{"formula": "PbCuF4", "sg": "C2/m", "xc": "DFT-r2SCAN", "K0 [GPa]": 51}
{"formula": "Ti6TaIn5", "sg": "Cmmm", "xc": "DFT-HSE06", "K0 [GPa]": 113}
{"formula": "GaAlBSb3", "sg": "Imm2", "xc": "DFT-PBEsol", "K0 [GPa]": 64}
{"formula": "As2CaNi2Zr", "sg": "P63/mmc, #194", "xc": "DFT-r2SCAN", "K0 [GPa]": 109}
{"formula": "Ba2Cu3S6V", "sg": "C2/c, #15", "xc": "DFT-r2SCAN", "K0 [GPa]": 42}
{"formula": "AgF6Sr2", "sg": "Cmce, #64", "xc": "DFT-r2SCAN", "K0 [GPa]": 68}
{"formula": "Ca2GaPd3", "sg": "R-3m, #166", "xc": "DFT-HSE06", "K0 [GPa]": 87}
{"formula": "C18H20N4NiO6", "sg": "P-1, #2", "xc": "r2SCAN+rVV10", "K0 [GPa]": 25}
{"formula": "ordered Ga0.875Al0.125P", "sg": "F-43m, #216", "xc": "DFT-r2SCAN", "K0 [GPa]": 88}
{"formula": "Mn3RuTi4", "sg": "P4/mmm, #123", "xc": "DFT-r2SCAN", "K0 [GPa]": 119}
{"formula": "Ca2LaPt3", "sg": "Cmmm, #65", "xc": "DFT-r2SCAN", "K0 [GPa]": 80}
{"formula": "NiAsTe4", "sg": "P2/m", "xc": "r2SCAN+rVV10", "K0 [GPa]": 38}
{"formula": "Ge2Y2Zn", "sg": "C2/m, #12", "xc": "DFT-r2SCAN", "K0 [GPa]": 83}
{"formula": "CoFe2V3(PO4)6", "sg": "P1", "xc": "r2SCAN+U", "K0 [GPa]": 138}
{"formula": "LaO6RhSb", "sg": "P312, #149", "xc": "DFT-r2SCAN", "K0 [GPa]": 145}
{"formula": "CeSb", "sg": "Fm-3m", "experiment": "bulk modulus = 71.5 GPa (powder, high-pressure X-ray diffraction)", "xc": "r2SCAN+rVV10", "K0 [GPa]": 52}
{"formula": "B6Hf2Y", "sg": "P6/mmm, #191", "xc": "DFT-r2SCAN", "K0 [GPa]": 224}
{"formula": "PSiZr3", "sg": "Cmcm, #63", "xc": "PET-OMat-S (machine-learned potential)", "K0 [GPa]": 110}
{"formula": "Hf6Ga2C", "sg": "P4/mmm", "xc": "PET-OMat-S (machine-learned potential)", "K0 [GPa]": 123}
{"formula": "AsCaHfP", "sg": "R3m, #160", "xc": "DFT-r2SCAN", "K0 [GPa]": 83}
{"formula": "Ba2MnO8P2", "sg": "P21/c, #14", "xc": "r2SCAN+U", "K0 [GPa]": 70}
{"formula": "Ag3In2La", "sg": "Cmmm, #65", "xc": "DFT-r2SCAN", "K0 [GPa]": 77}
{"formula": "CeP2Rh2", "sg": "P4/nmm, #129", "xc": "DFT-r2SCAN", "K0 [GPa]": 162}
{"formula": "cubic K3Sb", "xc": "r2SCAN+rVV10", "K0 [GPa]": 16}